compound, symmetry, case, functional, remark, formation energy [eV/atom], experiment
Li12Sb3As, #221, -, DFT-PBEsol, -, -0.66, -
Al8P7As, #156, -, rMS-RPBEl, doubtful: it includes the strain energy of another functional's geometry, -0.64, -
skutterudite CoSb3, -, -, r2SCAN+rVV10, -, -0.15, "formation enthalpy = -66 kJ/mol (298 K, thermochemical tables)"
Na4CuP2, #166, -, r2SCAN+rVV10, doubtful: it includes the strain energy of another functional's geometry, -0.36, -
C18H16AuCl2N2P, #2, -, r2SCAN+rVV10, -, -0.05, -
BiNO2F6, #65, -, rVV10, -, -1.41, -
RbK4AuP2, #166, -, r2SCAN+D3(BJ), doubtful: it includes the strain energy of another functional's geometry, -0.51, -
Zr9N10, #12, spin-restricted, DFT-r2SCAN, -, -1.78, -
Ba2Li2STeF2, P4mm, -, DFT (LDA), -, -2.54, -
Ni3IrSi4, #11, -, DFT-r2SCAN, -, -0.55, -
YBi2, I4/mcm, -, r2SCAN+rVV10, -, -0.65, -
CuRh5Se8, #216, -, DFT-r2SCAN, -, -0.46, -
CoPtIr2Ge2Si6, Pm, -, SOGGA, -, -0.51, -
Ba3Ag4Ga4, #71, -, DFT-r2SCAN, -, -0.31, -
Y2CoSn3, #8, -, DFT-r2SCAN, -, -0.48, -
L12 Ni3Pd, #221, -, DFT-r2SCAN, -, 0.04, -
La2Ni2I, #187, -, r2SCAN+rVV10, -, -0.77, -
VPtAl2, #123, -, DFT (LDA), -, -0.62, -
In2IF2, #139, -, r2SCAN+rVV10, -, -1.55, -
URh2Si2, #139, -, DFT-PBEsol, -, -0.81, -
Ag3BiSe4, #12, -, DFT-PBEsol, -, -0.13, -
RbAsI4O12, #5, -, MACE-MPA-0 (machine-learned potential), -, -0.82, -
CaAlGa3O7, C2/c, random alloy, DFT-r2SCAN, -, -2.56, -
Sr3SnAt2, #71, -, r2SCAN+rVV10, -, -1.21, -
Zr6PdAu5, #12, -, DFT-r2SCAN, -, -0.55, -
In8GaSn5, #82, -, DFT-r2SCAN, -, 0.11, -
Fe2PdPt, #123, -, DFT-r2SCAN, -, -0.24, -
Sc4CoRu2In, #166, -, DFT-r2SCAN, -, -0.49, -
V2W2O11, #2, spin-restricted, r2SCAN+U, -, -2.23, -
CsCl-type TiFe, -, -, MS2, -, -0.49, "formation enthalpy = -45 kJ/mol (at 298 K, by solution calorimetry)"
CsSrSb, #129, -, DFT-r2SCAN, -, -1.00, -
Zr2TiMoSi2, #115, -, DFT-r2SCAN, -, -0.84, -